Calculated properties

When NaCrSe$_{2}$ (R$\bar{3}$m, #166) is calculated with r²SCAN, the pressure coefficient of the band gap dE_g/dP is 23.8 meV/GPa, the calculated change in band gap per unit volumetric strain is -1.24 eV, the calculated hydrostatic deformation potential of the lowest direct gap (dE/d ln V) is -1.09 eV, the volume scaling exponent of the magnetic moment is 0.37 and the inverse volume compressibility is 52.2 GPa.
We ran r2SCAN+U on YCrTiO$_{5}$ (Pbam, #55) and found that its pressure coefficient of the band gap dE_g/dP is -5.0 meV/GPa, its calculated change in band gap per unit volumetric strain is 0.85 eV, its calculated hydrostatic deformation potential of the lowest direct gap (dE/d ln V) is 0.85 eV, its volume scaling exponent of the magnetic moment is 0.17 and its inverse volume compressibility is 172 GPa.
We ran r²SCAN on K$_{2}$Al$_{2}$O(OH)$_{6}$ (Aea2, #41) and found that its pressure coefficient of the band gap dE_g/dP is 100 meV/GPa, its calculated change in band gap per unit volumetric strain is -3.37 eV, its calculated hydrostatic deformation potential of the lowest direct gap (dE/d ln V) is -3.37 eV and its inverse volume compressibility is 33.6 GPa.
When B$_{2}$AsP (P$\bar{4}$m2, #115) is calculated with r²SCAN, the pressure coefficient of the band gap dE_g/dP is -7.0 meV/GPa, the calculated change in band gap per unit volumetric strain is 1.08 eV, the calculated hydrostatic deformation potential of the lowest direct gap (dE/d ln V) is 1.07 eV and the inverse volume compressibility is 155 GPa.
When AgWSbO$_{6}$ (P$\bar{3}$1c, #163) is calculated with r²SCAN, the pressure coefficient of the band gap dE_g/dP is -73.7 meV/GPa, the calculated change in band gap per unit volumetric strain is 4.23 eV, the calculated hydrostatic deformation potential of the lowest direct gap (dE/d ln V) is 3.66 eV and the inverse volume compressibility is 57.3 GPa.
We ran r2SCAN+U on BaMnF$_{6}$ (Fm$\bar{3}$m, #225) and found that its pressure coefficient of the band gap dE_g/dP is 47.5 meV/GPa, its calculated change in band gap per unit volumetric strain is -2.14 eV, its calculated hydrostatic deformation potential of the lowest direct gap (dE/d ln V) is -2.14 eV, its volume scaling exponent of the magnetic moment is 0.08 and its inverse volume compressibility is 45.0 GPa.
We ran r2SCAN+rVV10 on C$_{20}$H$_{36}$N$_{4}$O$_{10}$ (P$\bar{1}$, #2) and found that its pressure coefficient of the band gap dE_g/dP is -90.8 meV/GPa, its calculated change in band gap per unit volumetric strain is 1.29 eV, its calculated hydrostatic deformation potential of the lowest direct gap (dE/d ln V) is 0.93 eV and its inverse volume compressibility is 14.2 GPa.
We ran r2SCAN+U on CoW(PO$_{4}$)$_{2}$ (P2$_{1}$/m, #11) and found that its pressure coefficient of the band gap dE_g/dP is -5.2 meV/GPa, its calculated change in band gap per unit volumetric strain is 0.30 eV, its calculated hydrostatic deformation potential of the lowest direct gap (dE/d ln V) is 0.22 eV, its volume scaling exponent of the magnetic moment is 0.05 and its inverse volume compressibility is 56.9 GPa.
We ran r2SCAN+rVV10 on Rb$_{2}$LiDyBr$_{6}$ (Fm$\bar{3}$m, #225) (remark: 4f levels left out) and found that its pressure coefficient of the band gap dE_g/dP is -39.7 meV/GPa, its calculated change in band gap per unit volumetric strain is 0.91 eV, its calculated hydrostatic deformation potential of the lowest direct gap (dE/d ln V) is 0.91 eV and its inverse volume compressibility is 22.8 GPa.
When SrCu$_{2}$O$_{3}$ (Cmmm, #65) is calculated with r²SCAN, the pressure coefficient of the band gap dE_g/dP is 1.8 meV/GPa, the calculated change in band gap per unit volumetric strain is -0.16 eV, the calculated hydrostatic deformation potential of the lowest direct gap (dE/d ln V) is -0.40 eV, the volume scaling exponent of the magnetic moment is 0.08 and the inverse volume compressibility is 89.6 GPa.
When MgInAlO$_{4}$ (P4$_{1}$22, #91) is calculated with r²SCAN, the pressure coefficient of the band gap dE_g/dP is 32.5 meV/GPa, the calculated change in band gap per unit volumetric strain is -5.92 eV, the calculated hydrostatic deformation potential of the lowest direct gap (dE/d ln V) is -5.72 eV and the inverse volume compressibility is 182 GPa.
When calcium dialuminate (Pmn2$_{1}$, #31) is calculated with r²SCAN, the pressure coefficient of the band gap dE_g/dP is 82.9 meV/GPa, the calculated change in band gap per unit volumetric strain is -3.46 eV, the calculated hydrostatic deformation potential of the lowest direct gap (dE/d ln V) is -3.42 eV and the inverse volume compressibility is 41.7 GPa. As measured, CaAl4O7 (C2/c) has a bulk modulus of 123 GPa (single crystal, high-pressure synchrotron single-crystal X-ray diffraction).
When ordered Ba$_{0.75}$Sr$_{0.25}$S (P4/mmm, #123) is calculated with r2SCAN+rVV10, the pressure coefficient of the band gap dE_g/dP is -38.7 meV/GPa, the calculated change in band gap per unit volumetric strain is 1.86 eV, the calculated hydrostatic deformation potential of the lowest direct gap (dE/d ln V) is 1.86 eV and the inverse volume compressibility is 48.0 GPa.
When AgH$_{2}$F$_{3}$ (C2/c, #15) is calculated with r²SCAN, the pressure coefficient of the band gap dE_g/dP is 12.5 meV/GPa, the calculated change in band gap per unit volumetric strain is -0.40 eV, the calculated hydrostatic deformation potential of the lowest direct gap (dE/d ln V) is -0.33 eV and the inverse volume compressibility is 32.3 GPa.
When AgFe3(SO4)2(OH)6 (R-3m) is calculated with r2SCAN+U, the pressure coefficient of the band gap dE_g/dP is -34.4 meV/GPa, the calculated change in band gap per unit volumetric strain is 2.13 eV, the calculated hydrostatic deformation potential of the lowest direct gap (dE/d ln V) is 2.09 eV, the volume scaling exponent of the magnetic moment is 0.04 and the inverse volume compressibility is 61.7 GPa.
We ran r²SCAN on gallium borate (Pnma, #62) and found that its pressure coefficient of the band gap dE_g/dP is 61.4 meV/GPa, its calculated change in band gap per unit volumetric strain is -12.3 eV, its calculated hydrostatic deformation potential of the lowest direct gap (dE/d ln V) is -12.3 eV and its inverse volume compressibility is 201 GPa.
We ran r2SCAN+rVV10 on NH$_{4}$VO$_{3}$ (Pbcm, #57) and found that its pressure coefficient of the band gap dE_g/dP is -18.9 meV/GPa, its calculated change in band gap per unit volumetric strain is 0.84 eV, its calculated hydrostatic deformation potential of the lowest direct gap (dE/d ln V) is 0.41 eV and its inverse volume compressibility is 44.4 GPa.
We ran r2SCAN+U on h-iron(II,III) oxide (Cmcm, #63) and found that its pressure coefficient of the band gap dE_g/dP is -10.0 meV/GPa, its calculated change in band gap per unit volumetric strain is 1.97 eV, its calculated hydrostatic deformation potential of the lowest direct gap (dE/d ln V) is 1.89 eV, its volume scaling exponent of the magnetic moment is 0.08 and its inverse volume compressibility is 196 GPa. Measurements on Fe3O4 (magnetite (spinel), Fd-3m) find a bulk modulus of 183 GPa (298 K, K' fixed at 4.0).
We ran r2SCAN+U on MnGaAlO$_{4}$ (Cmcm, #63) and found that its pressure coefficient of the band gap dE_g/dP is -20.0 meV/GPa, its calculated change in band gap per unit volumetric strain is 2.95 eV, its calculated hydrostatic deformation potential of the lowest direct gap (dE/d ln V) is 2.96 eV, its volume scaling exponent of the magnetic moment is 0.07 and its inverse volume compressibility is 147 GPa.
When Ag$_{3}$Cu$_{3}$P$_{2}$S$_{8}$ (P1, #1) is calculated with r²SCAN, the pressure coefficient of the band gap dE_g/dP is 51.1 meV/GPa, the calculated change in band gap per unit volumetric strain is -3.64 eV, the calculated hydrostatic deformation potential of the lowest direct gap (dE/d ln V) is -4.13 eV and the inverse volume compressibility is 71.2 GPa.
We ran r2SCAN+U on double perovskite LiLa$_{2}$MoO$_{6}$ and found that its pressure coefficient of the band gap dE_g/dP is -20.7 meV/GPa, its calculated change in band gap per unit volumetric strain is 2.03 eV, its calculated hydrostatic deformation potential of the lowest direct gap (dE/d ln V) is 1.24 eV, its volume scaling exponent of the magnetic moment is 0.52 and its inverse volume compressibility is 98.2 GPa.
We ran r2SCAN+U on Co$_{3}$Mn$_{3}$Ti$_{2}$O$_{16}$ (Cm, #8) and found that its pressure coefficient of the band gap dE_g/dP is -11.4 meV/GPa, its calculated change in band gap per unit volumetric strain is 1.72 eV, its calculated hydrostatic deformation potential of the lowest direct gap (dE/d ln V) is 1.66 eV, its volume scaling exponent of the magnetic moment is 0.68 and its inverse volume compressibility is 151 GPa.
We ran r2SCAN+rVV10 on Nb3Se5Cl7 (P21/m) and found that its pressure coefficient of the band gap dE_g/dP is -75.6 meV/GPa, its calculated change in band gap per unit volumetric strain is 1.25 eV, its calculated hydrostatic deformation potential of the lowest direct gap (dE/d ln V) is 0.85 eV and its inverse volume compressibility is 16.6 GPa.
We ran r²SCAN on Sr5Si2N6 (C2/c) and found that its pressure coefficient of the band gap dE_g/dP is 43.7 meV/GPa, its calculated change in band gap per unit volumetric strain is -3.83 eV, its calculated hydrostatic deformation potential of the lowest direct gap (dE/d ln V) is -4.51 eV and its inverse volume compressibility is 87.6 GPa.